Simulation summary

Calculations on sulvanite copper niobium selenide with r²SCAN yield a mean atomic volume of 22.8 Å³/atom.

Calculations on epsilon-dititanium nitride [P4_2/mnm] ((001)-plane biaxial strain: +1.2%) with MACE-MPA-0 (machine-learned potential) yield a mean atomic volume of 12.5 Å³/atom. Experimentally, unstrained Ti2N (P42/mnm) has a volume of 12.37 Å³/atom (diffraction).

With GGA-PBEsol, we obtain for aluminum arsenide (AlAs) a mean atomic volume of 22.9 Å³/atom. In experiments on it, the volume is 22.67 Å³/atom (diffraction).

Calculations on β-cristobalite silicon dioxide [I-42d] (+2% strain applied along the [001] axis) with non-SCC DFTB (tight binding) yield a mean atomic volume of 14.1 Å³/atom. When unstrained SiO2 (P3221) is measured, the volume is 12.54 Å³/atom (diffraction).

Calculations on Hg3Te2 [P-3m1] with r²SCAN yield a mean atomic volume of 33.5 Å³/atom.

With r2SCAN+rVV10, we obtain for CsCa2Cl5 [Cmcm] a mean atomic volume of 35.2 Å³/atom.

With r²SCAN, we obtain for Rb3CuZrS4 [Cm] a mean atomic volume of 32.0 Å³/atom.

Calculations on Th4Si3As [Pm-3m] with r²SCAN yield a mean atomic volume of 27.7 Å³/atom.

Calculations on TlAu2InS4 [P2/m] with r²SCAN yield a mean atomic volume of 24.9 Å³/atom.

Calculations on AlTi3N5 [Cm] with r²SCAN yield a mean atomic volume of 10.1 Å³/atom.

With r²SCAN, we obtain for RbMnCoH5 [Imma] a mean atomic volume of 11.4 Å³/atom.

With r²SCAN, we obtain for MgAu [P4/nmm] a mean atomic volume of 18.4 Å³/atom. Experiment gives MgAu (Pm-3m) a volume of 17.31 Å³/atom (diffraction).

With r²SCAN, we obtain for Li2ZnO2 [Pbcn] a mean atomic volume of 9.5 Å³/atom.

With r2SCAN+rVV10, we obtain for Cs2SrCdBr6 [P-3m1] a mean atomic volume of 37.0 Å³/atom.

With DFT-LDA, we obtain for Heusler ZrNi2In [Fm-3m] a mean atomic volume of 14.6 Å³/atom.

With PET-OMat-S (machine-learned potential), we obtain for wurtzite boron phosphide a mean atomic volume of 11.8 Å³/atom. Experiment gives BP (F-43m) a volume of 11.77 Å³/atom (diffraction).

Calculations on cubic SrF2 [Fm-3m] with MS2 yield a mean atomic volume of 16.3 Å³/atom. Experiment gives it a volume of 16.26 Å³/atom (diffraction).

Calculations on Al2Sn [Fm-3m] with MACE-MPA-0 (machine-learned potential) yield a mean atomic volume of 24.4 Å³/atom.

With r²SCAN, we obtain for LiCaAl3N4 [I4_1/a] a mean atomic volume of 11.1 Å³/atom. In experiments on it, the volume is 11.13 Å³/atom (293 K, diffraction).

Calculations on HgTl2Te [I4/mcm] (no spin) with r²SCAN yield a mean atomic volume of 33.2 Å³/atom.

With r²SCAN, we obtain for NdMgAg2 [R-3m] a mean atomic volume of 22.6 Å³/atom.

Calculations on indium(III) hydroxide (In(OH)3) [R3c] with r²SCAN yield a mean atomic volume of 9.3 Å³/atom.

Calculations on TlOCN [Ima2] with rev-vdW-DF2 yield a mean atomic volume of 17.7 Å³/atom.

Calculations on magnesium iodide (MgI2) [R-3m] with r2SCAN+rVV10 yield a mean atomic volume of 34.3 Å³/atom. As measured, MgI2 (P-3m1) has a volume of 34.18 Å³/atom (150 K, diffraction).

With GGA-PBEsol, we obtain for cubic KTO a mean atomic volume of 12.7 Å³/atom. In experiments on KTaO3 (Pm-3m), the volume is 12.69 Å³/atom (298 K, diffraction).

Calculations on Al3PSb2 [Imm2] with GGA-PBE yield a mean atomic volume of 27.0 Å³/atom.

Calculations on zinc-blende CdTe [F-43m] with GGA-PBE yield a mean atomic volume of 36.3 Å³/atom. Experimentally, it has a volume of 34.01 Å³/atom (diffraction).

Calculations on NaNCO [R3m] with vdW-DF2 yield a mean atomic volume of 14.3 Å³/atom. When it is measured, the volume is 13.93 Å³/atom (diffraction).

Calculations on PtCuAl [P3m1] with EAM (force field) (remark: doubtful: it relaxed to a cell whose proportions differ from the given one's by over 8%) yield a mean atomic volume of 14.0 Å³/atom.

With GGA-PBE, we obtain for Li7Si2 [P-3m1] a mean atomic volume of 14.7 Å³/atom.

Calculations on CuAu3 [Pm-3m] (nonmagnetic calculation) with r²SCAN yield a mean atomic volume of 16.1 Å³/atom. In the lab, CuAu3 (Pm-3m) shows a volume of 15.76 Å³/atom (diffraction).

With r²SCAN, we obtain for NbVMn [Imma] a mean atomic volume of 14.5 Å³/atom.